compound & symmetry & system & experiment & functional & remark & result \\
\hline
Th3P4-type Th$_3$Sb$_4$ & - & - & - & r²SCAN+rVV10 & - & shortest Th–Sb bond length 3.22 angstrom \\
cubic Ca$_3$N$_2$ & - & - & - & DFT-r2SCAN & - & phonon free energy at 50 K 51 meV per atom; phonon free energy at 100 K 49 meV per atom; phonon free energy at 200 K 39 meV per atom; phonon free energy at 298 K 20 meV per atom; phonon free energy at 600 K -77 meV per atom; phonon free energy at 1000 K -264 meV per atom \\
H1 K1 O7 S2 & P2$_1$/c, no. 14 & - & - & DFT-r2SCAN & - & frequency of the strongest IR mode 2729 1/cm; integrated IR intensity (strongest peak) 3320 km/mol; combined IR intensity of all vibrational modes 8524 km/mol; frequency of the highest polar LO mode 2822 1/cm \\
Hf1 Ti2 & P$\bar{6}$2m, no. 189 & - & - & DFT-r2SCAN & - & real dielectric function ε$_1$(633 nm) 0.57; imaginary part of the relative permittivity at 633 nm 28 \\
TiAl3-type VPt$_3$ & - & - & saturation moment per atom = 0.025 μB (4.2 K, high-field magnetization to 150 kOe) & DFT (LDA) & - & total magnetic moment per atom 0.00 μ_B/atom \\
Ag1 Co2 Hf1 & P4/mmm, no. 123 & - & - & DFT-r2SCAN & - & total magnetic moment per atom 0.22 μ_B/atom \\
ErFeO$_3$ orthoferrite & - & - & volume = 11.15 Å³/atom (diffraction) & BLYP & - & cell volume per atom 11.6 Å³ per atom \\
As1 Sc2 Te1 & P6$_3$/mmc, no. 194 & - & - & MS0 & - & average DOS within approximately ±0.2 eV of the Fermi level 0.510 states/eV per atom \\
C$_{10}$H$_{11}$ClCuN$_4$O & P$\bar{1}$, no. 2 & - & - & r²SCAN+rVV10 & - & electric field gradient (EFG) V$_{zz}$ at copper nuclei -15.1 ×10²¹ V/m²; (V$_{xx}$ − V$_{yy}$)/V$_{zz}$ at the Cu site 0.26; absolute value of the nuclear quadrupole coupling constant of copper 80.2 MHz; highest Cu NQR frequency 40.5 MHz; electric field gradient (EFG) V$_{zz}$ at oxygen nuclei 20.8 ×10²¹ V/m²; (V$_{xx}$ − V$_{yy}$)/V$_{zz}$ at the O site 0.75 \\
beta-BiF$_3$ & - & p-type carriers & - & r²SCAN with spin–orbit coupling & - & Seebeck coefficient α for a doping density of 1e+18/cm³ at 900 K 838 uV/K; Seebeck coefficient α for a doping density of 1e+19/cm³ at 900 K 639 uV/K; Seebeck coefficient α for a doping density of 1e+20/cm³ at 900 K 441 uV/K; Seebeck coefficient α for a doping density of 1e+21/cm³ at 900 K 242 uV/K \\
N3 Sr2 V1 & C2/c, no. 15 & nickel atom occupying a vanadium lattice site (Ni$_{V}$), in the growth that favours it most & - & r²SCAN with HSE06 band edges & further charges may be stable & defect formation energy ΔH$_D$,q (q = +2, E$_F$ = E$_V$) 0.65 eV; defect formation energy ΔH$_D$,q (q = +1, E$_F$ = E$_V$) 1.28 eV; defect formation energy ΔH$_D$,q (q = -1, E$_F$ = E$_V$) 4.28 eV; defect formation energy ΔH$_D$,q (q = -2, E$_F$ = E$_V$) 5.84 eV; defect formation energy ΔH$_D$,q (q = -3, E$_F$ = E$_V$) 8.40 eV \\
Ge1 O3 Zn1 & Pnma, no. 62 & - & - & DFT-r2SCAN & - & total magnetic moment per atom 0.00 μ_B/atom \\